Calculated properties

At the r²SCAN+U level, Mo$_{2}$BaF$_{8}$ (space group Immm) shows a m$_{e}$* (DOS) of 2.6 m0, a conduction band effective density of states N$_{c}$ at 300 K of 1.1e+20 cm^-3, a splitting between the lowest CB and the next like-spin CB of 0.08 eV, a hole effective mass of 40 m0, a hole DOS effective mass of 15 m0 and an effective DOS N$_{v}$ (T = 300 K) of 1.5e+21 cm^-3. According to DFT (r2SCAN), VCoPd5Te2 (space group I4mm) has a magnetic moment of 0.00 μB/atom. At the r²SCAN with spin–orbit coupling level, CuNi (space group Pmmn) shows a spin magnetisation of 0.29 T. At the r²SCAN+U level, GaInCoO$_{4}$ (space group Imma) (at 600 K) shows a κ$_{lat}$ of 9.8 W/(m K), a κ$_{L}$ (isotopically pure) of 9.8 W/(m K), a lattice thermal conductivity of a polycrystal with 100 nm grains of 5.5 W/(m K), a lattice thermal diffusivity α$_{L}$ of 2.9 mm²/s, a constant-volume heat capacity of 3.39 MJ/(m³ K) and a heat-capacity-weighted mean anharmonic linewidth relative to frequency (%) of 3.1. According to DFT (r2SCAN), LiYSTe (space group P3m1) has a lowest q = 0 optical phonon frequency ν$_{opt}$ (minus sign if imaginary) of 98.95 cm^-1. At the DFT (r2SCAN) level, NiNbHf$_{2}$ (space group P4/mmm) shows a real part of the relative permittivity at 633 nm of -13 and an absorptive part ε$_{2}$ of the complex permittivity for 633 nm light of 20. According to DFT (r2SCAN), CrAgSe$_{2}$ (space group R3m) has a 298 K rms displacement ⟨u_c²⟩^(1/2) of silver atoms of 0.096 Å, a root-mean-square displacement of silver perpendicular to the c axis at 298 K of 0.356 Å, a 298 K rms displacement ⟨u_c²⟩^(1/2) of chromium atoms of 0.095 Å, a root-mean-square displacement of chromium perpendicular to the c axis at 298 K of 0.088 Å, a 298 K rms displacement ⟨u_c²⟩^(1/2) of selenium atoms of 0.099 Å and a root-mean-square displacement of selenium perpendicular to the c axis at 298 K of 0.094 Å. According to DFT (r2SCAN), CuLi$_{3}$S$_{8}$ (space group Pc) has an E$_{form}$ of -0.53 eV atom⁻¹. At the r²SCAN+rVV10 level, WRb$_{2}$S$_{4}$ (space group Pnma) shows a shear elastic modulus of 10.7 GPa, an E-modulus of 26.9 GPa, a transverse contraction ratio of 0.26, a mass density of 3.85 g cm⁻³, a bulk modulus of 18.9 GPa and an elastic anisotropy (universal index) of 0.24. At the DFT (r2SCAN) level, Au$_{6}$Cu$_{2}$Ge (space group C2/m) shows a DOS(E$_{F}$) of 0.29 per eV per atom. According to PBEsol+DMFT, TiHf$_{3}$Ba$_{4}$O$_{11}$ (space group P4mm) has a calculated energy gap of 0.00 eV. According to hybrid DFT (HSE06), Ti$_{5}$Li$_{4}$O$_{12}$ (space group C2/c) has a calculated E$_{g}$ (direct) of 4.52 eV, a mass density of 3.52 g cm⁻³ and an energy relative to the most stable decomposition products of 0 meV atom⁻¹. When Ti5Li4O12 (alloy, Fd-3m) is measured, the band gap is 3.14 eV (film, 295 K, spectroscopic ellipsometry). When Ti5Li4O12 (spinel, Fd-3m) is measured, the density is 3.41 g/cm³.